Experimental results

composition, source, unit-cell volume [Å³]
"Rb3Nb2Br9 (P63/mmc, 28 atoms per cell, diffraction)", measured, 895.8
"Ca2MgSi2O7 (P-421m, 24 atoms per cell, 300 K, diffraction)", measured, 307.4
"Yb3PbO (Pm-3m, Z = 1, diffraction)", measured, 114.7
"C7H5Cl5OTi (P-1, 38 atoms per cell, 123 K, diffraction)", measured, 591.1